Calculated properties

According to revPBE0, HfZrCo2As2 (#115) (lattice parameters set to HfZrIr2As2 values) has a calculated band-gap energy of 2.1 eV. At the HISS level, MgHg2Te3 (#119) shows a calculated band-gap energy of 1.2 eV. At the WC level, Ag2MgSnSTe3 (#9) (lattice parameters set to Ag2CdSnSTe3 values) (remark: doubtful: the gap is so narrow that the bands may be crossed or inverted) shows a calculated band-gap energy of 0.1 eV. According to HSE06@PBE, Zn4Sn2S3Se3 (#8) has a calculated band-gap energy of 1.3 eV. According to HSE06, the (010) surface of AgGe2As3 (Cc) (12.2 Å film) has a calculated band-gap energy of 0.4 eV. At the PBEsol level, Ir9Pt (#187) shows a calculated band-gap energy of 0.0 eV. At the HISS level, Cd3ZnO4 (#215) ((110) in-plane biaxial strain of -1%) shows a calculated band-gap energy of 2.0 eV. In the lab, unstrained Cd3ZnO4 (alloy, Fm-3m) shows an optical gap of 2.8 eV. According to HSE06, Sr3CrN3 (#176) has a calculated band-gap energy of 0.0 eV.